{"formula": "Mg2CdTeSe2", "sg": "Cmc21", "xc": "DFT (r2SCAN)", "band gap Eg neglecting spin-orbit coupling (r2SCAN) [eV]": 2.51}
{"formula": "GaScK2Br6", "sg": "R-3", "xc": "DFT (r2SCAN)", "band gap Eg neglecting spin-orbit coupling (r2SCAN) [eV]": 2.64}
{"formula": "ScZnRbSe3", "sg": "Cmcm", "xc": "DFT (r2SCAN)", "band gap Eg neglecting spin-orbit coupling (r2SCAN) [eV]": 1.97}
{"formula": "C9H8AgN5O3S2", "sg": "P2_1", "xc": "DFT (r2SCAN)", "band gap Eg neglecting spin-orbit coupling (r2SCAN) [eV]": 2.83}
{"formula": "CsAgSe2O8", "sg": "C2/m", "xc": "DFT (r2SCAN)", "band gap Eg neglecting spin-orbit coupling (r2SCAN) [eV]": 1.03}
{"formula": "LiAgCeCl6", "sg": "P-31c", "xc": "DFT (r2SCAN)", "band gap Eg neglecting spin-orbit coupling (r2SCAN) [eV]": 0.93}
{"formula": "LiBaUN3", "sg": "P21/m", "xc": "DFT (r2SCAN)", "band gap Eg neglecting spin-orbit coupling (r2SCAN) [eV]": 1.15}
{"formula": "K3Sc2RhO6", "sg": "C2/m", "xc": "DFT (r2SCAN)", "band gap Eg neglecting spin-orbit coupling (r2SCAN) [eV]": 2.37}
{"formula": "Na2H2P2O7", "sg": "Fddd", "xc": "DFT (r2SCAN)", "band gap Eg neglecting spin-orbit coupling (r2SCAN) [eV]": 6.03}
{"formula": "Zn3Sr2F10", "sg": "C2/m", "xc": "DFT (r2SCAN)", "band gap Eg neglecting spin-orbit coupling (r2SCAN) [eV]": 5.08}
{"formula": "Cs2ZnBr4 (cesium tetrabromozincate)", "sg": "Pnma", "xc": "DFT (r2SCAN)", "band gap Eg neglecting spin-orbit coupling (r2SCAN) [eV]": 4.57}
{"formula": "PbTa4O11", "sg": "R32", "measured": "PbTa4O11 (R3): band gap 3.8 eV (powder)", "xc": "DFT (r2SCAN)", "band gap Eg neglecting spin-orbit coupling (r2SCAN) [eV]": 3.70}
{"formula": "SnInRbF6", "sg": "P312", "xc": "DFT (r2SCAN)", "band gap Eg neglecting spin-orbit coupling (r2SCAN) [eV]": 3.95}
{"formula": "Li5TaO5", "sg": "C2/c", "xc": "DFT (r2SCAN)", "band gap Eg neglecting spin-orbit coupling (r2SCAN) [eV]": 4.42}
{"formula": "Cd3AsI3", "sg": "Pm", "xc": "DFT (r2SCAN)", "band gap Eg neglecting spin-orbit coupling (r2SCAN) [eV]": 1.46}
{"formula": "PbBiO5As", "sg": "C2/m", "xc": "DFT (r2SCAN)", "band gap Eg neglecting spin-orbit coupling (r2SCAN) [eV]": 2.99}